At the PBEsol level, Al1 Nb6 V1 (space group Cmmm, No. 65) shows a lowest optical-branch frequency at the BZ center (negative for an imaginary mode) of 99.73 cm-1, a total EPC strength λ of 0.872 and a 300 K electron mean free path of 2.125 nm.
At the PET-MAD-S 1.6 (machine-learned potential) level, Ag2 Ca3 Ga1 (space group Cmmm, No. 65) shows a lowest optical-branch frequency at the BZ center (negative for an imaginary mode) of 32.49 cm-1.
According to r2SCAN, B2 Ce1 Ni1 Ru2 (space group Cmmm, No. 65) has a Ce local moment of 0.42 μB and a Ru local moment of -0.04 μB.
According to r2SCAN+rVV10, CsCeCoSe3 (space group Cmcm) has a mean net atomic charge of Cs from Bader analysis of 0.81 e, a mean net atomic charge of Ce from Bader analysis of 1.80 e, a mean net atomic charge of Co from Bader analysis of 0.67 e and a mean net atomic charge of Se from Bader analysis of -1.09 e.
At the r2SCAN level, Hf1 Mg1 Sc1 (space group I4mm, No. 107) shows a lowest optical-branch frequency at the BZ center (negative for an imaginary mode) of 169.4 cm-1, a basal-plane ρ_e-ph at 300 K of 23.28 μΩ cm, a phonon-limited electrical resistivity ρ_c at 300 K of 76.24 μΩ cm, a total EPC strength λ of 0.225 and a 300 K electron mean free path of 10.08 nm.
According to r2SCAN, Ir1 O6 Rh1 Sr2 (space group C2/m, No. 12) has an enthalpy of formation of -1.83 eV per atom.
At the r2SCAN+rVV10 level, Y8CuTe4Se3 (space group R-3m) shows a calculated band-gap energy of 0.00 eV.
At the HSE06 level, Cl8 K1 Rb2 U1 (space group P2/m, No. 10) shows a highest U on-site moment magnitude within atom-centered spheres of 1.06 μB.
According to r2SCAN, Cr1 Cu3 S4 (space group I-42m, No. 121) has a Cr–S nearest-neighbor distance of 2.20 angstrom and a Cu–S nearest-neighbor distance of 2.27 angstrom.
At the PET-OMAD-S (machine-learned potential) level, Mo5 Ta1 (space group Cmmm, No. 65) (+2% equibiaxial strain in (001)) shows a lowest optical-branch frequency at the BZ center (negative for an imaginary mode) of 148.8 cm-1.
According to HSE06, fluorine in an interstitial position (F_i) in alpha-quartz SiO2 (space group P3221, No. 154) (remark: F_i can rearrange into a lower defect; shallow levels aren't counted) has a minimum stable defect charge q of -1 e.
According to HSE06, Mo1 O6 Pa1 Pb2 (space group C2/m, No. 12) has a highest Mo on-site moment magnitude within atom-centered spheres of 1.71 μB.
At the WC level, BaRhSnGe2 (space group I4mm) (remark: doubtful: it includes the strain energy of another functional's geometry) shows an enthalpy of formation of -0.64 eV per atom.
According to r2SCAN with spin–orbit coupling, Co8 Cu1 Zr3 (space group R3m, No. 160) has a total spin magnetisation (μ₀M_spin) of 0.70 T.
According to r2SCAN+U, β-MnO2 has a μ₀M (noncollinearity allowed) of 0.00 T and a m_net per magnetic atom (spins free to rotate) of 0.00 μB.
At the r2SCAN+rVV10 level, cubic PbSe (110) on half-Heusler TaRuSb (110) shows a separation work of 1.96 J m⁻² and a shortest interfacial contact distance of 2.55 angstrom.
According to PBEsol, Cu1 In3 P2 Se2 (space group P-4m2, No. 115) has a c44 of 35.49 GPa, a Voigt-Reuss-Hill Poisson ratio ν_VRH of 0.318, a polycrystalline P-wave velocity of 4.333 km/s, a polycrystalline shear wave velocity of 2.237 km/s and a Debye temperature from elastic wave velocities of 255.8 K.
At the r2SCAN level, Al3 Fe1 Ge2 Hf3 (space group P-62m, No. 189) shows a Ge 4s orbital occupancy per atom of 1.2, an occupied Ge 4s band center relative to the Fermi level of -10.08 eV, a Ge 4p orbital occupancy per atom of 3.1 and an occupied Ge 4p band center relative to the Fermi level of -4.12 eV.
At the HSE06 with spin–orbit coupling level, conduction-band electrons in Ni1 Si1 Zr1 (space group Pnma, No. 62) shows a Seebeck coefficient α for a doping density of 1e+18/cm³ at 600 K of -35 μV K⁻¹, a Seebeck coefficient α for a doping density of 1e+19/cm³ at 600 K of -36 μV K⁻¹, a Seebeck coefficient α for a doping density of 1e+20/cm³ at 600 K of -43 μV K⁻¹ and a Seebeck coefficient α for a doping density of 1e+21/cm³ at 600 K of -73 μV K⁻¹.
At the r2SCAN shifted to the HSE06 gap level, Ag1 O2 Rb1 (space group Cmcm, No. 63) shows a threshold energy for direct absorption of 1 per micrometer of 3.27 eV, a calculated E_onset − E_g of 0.51 eV, a threshold energy for direct absorption of 10 per micrometer of 3.88 eV, a direct optical absorption coefficient α at λ = 589 nm of 0.00 per μm and an ideal solar conversion efficiency of a 0.5 micron thick PV cell without phonon-assisted absorption of 1.9 %.
According to r2SCAN+rVV10, the (111) Ag2 Cu1 Te4 V1 surface (space group P-42m, No. 111) (V-terminated, with Te beneath, from the bulk band edges) has a surface ionization potential of 4.64 eV.
At the r2SCAN level, F1 Li1 O4 Si1 Sr2 (space group P21/m, No. 11) shows a specific heat at constant volume at 298 K of 0.583 J/(g K).
According to r2SCAN, Bi1 In8 (space group I4/mmm, No. 139) has a volume per atom of 27.3 Å3/atom.
At the r2SCAN level, Mn1 Nb1 Si1 (space group Pnma, No. 62) shows a volume per atom of 14.1 Å3/atom. In the lab, Mn1 Nb1 Si1 (P-62m) shows a volume of 14.07 Å³/atom (diffraction).
According to PBEsol, C2 Si1 W1 (space group Pmc21, No. 26) has a lowest optical-branch frequency at the BZ center (negative for an imaginary mode) of 96.43 cm-1.
According to r2SCAN, Ga3 Si1 Sr2 (space group P-6m2, No. 187) has a mean Sr Bader volume of 20.5 Å³, a mean Ga Bader volume of 26.2 Å³ and a mean Si Bader volume of 29.1 Å³.
At the r2SCAN+U level, Cl6 Cr1 Na1 Zn1 (space group P-31c, No. 163) shows an in-plane (ab) electron effective mass of 25 m0 and an electron effective mass along [001] of 20 m0.
According to r2SCAN, melt-quenched amorphous HfLaAlLuOxNy (Hf:La:Al:Lu = 36:27:20:17, O:N = 89:11) (remark: a learned potential made the glass) has a total dielectric constant (electronic + ionic) of 18.386.
At the PBEsol level, C2 Nb1 Ti2 (space group C2/c, No. 15) shows a shear modulus G of 129 GPa and a Young's modulus of elasticity of 317 GPa.
According to r2SCAN, Hf6RuTe2 (space group P-62m) has a Hf 5d orbital occupancy per atom of 3.2, an occupied Hf 5d band center relative to the Fermi level of -2.27 eV, a Ru 4d orbital occupancy per atom of 7.3, an occupied Ru 4d band center relative to the Fermi level of -2.86 eV, a Te 5s orbital occupancy per atom of 1.6 and an occupied Te 5s band center relative to the Fermi level of -13.55 eV.
According to r2SCAN shifted to the HSE06 gap, CsPu2O8 (space group P1) has a calculated E_onset − E_g of 0.00 eV, a threshold energy for direct absorption of 10 per micrometer of 2.36 eV, a direct optical absorption coefficient α at λ = 589 nm of 0.00 per μm and an ideal solar conversion efficiency of a 0.5 micron thick PV cell without phonon-assisted absorption of 14.6 %.
According to HSE06 with spin–orbit coupling, InAs0.5625P0.4375/In0.625Ga0.375As on AlP0.25Sb0.75(001) has an electron barrier from InAs0.5625P0.4375 into In0.625Ga0.375As of -0.142 eV, a hole barrier from InAs0.5625P0.4375 into In0.625Ga0.375As of -0.196 eV, a calculated band gap of InAs0.5625P0.4375 of 0.744 eV and a calculated band gap of In0.625Ga0.375As of 0.407 eV.